Computed values

r2SCAN meta-GGA run on ScPdAuZn [F-43m], (110) surface, 11.3 Å film finished: electron work function = 4.01 eV
r2SCAN meta-GGA run on MnScN2 [No. 141] finished: volume = 10.6 A^3/atom
r2SCAN meta-GGA run on TbBi2O4Br [No. 123], T = 300 K finished: a-axis lattice thermal conductivity of a single 100 nm grain = 7.0 W m⁻¹ K⁻¹, lattice thermal conductivity along the b axis within a single 100 nm grain = 7.0 W m⁻¹ K⁻¹, intragranular κ_lat along the c axis (grain size 100 nm) = 0.84 W m⁻¹ K⁻¹
HSE06 hybrid DFT run on Ga3AlP4 [No. 121], interstitial P (P_i) finished: transition level ε(1+/0) measured from the VBM = 1.23 eV, transition level ε(1+/0) measured down from the CBM = 1.06 eV, transition level ε(0/1-) measured from the VBM = 1.30 eV, transition level ε(0/1-) measured down from the CBM = 0.99 eV
r2SCAN meta-GGA run on AgZnScTe3 [No. 160] finished: modulus of elasticity in shear = 20 GPa, Young's modulus E = 52 GPa
r2SCAN meta-GGA run on Ba3Cu11 [No. 71] finished: plasma frequency ωp = 3.81 eV, rms Fermi velocity ⟨v_F²⟩^(1/2) = 5.20 ×10⁵ m/s, ρ0 × λ = 18.9 ×10⁻¹⁶ Ω m², minimum plasma frequency = 2.53 eV, maximum Drude plasma frequency = 4.36 eV, electrical resistivity times electron mean free path (ρ·λ) for transport along the best axis = 15.2 ×10⁻¹⁶ Ω m²
r2SCAN+rVV10 run on NiAs-type PtPb finished: E_f = -0.28 eV/atom; vs lab value: formation enthalpy -69 kJ/mol (by direct synthesis calorimetry)
r2SCAN meta-GGA run on KBaRhH6 [F-43m] finished: modulus of elasticity in shear = 17.3 GPa, Young's modulus E = 44.1 GPa, transverse contraction ratio = 0.27, density = 3.69 g/cc, bulk modulus under hydrostatic loading = 32.5 GPa, A^U = 0.02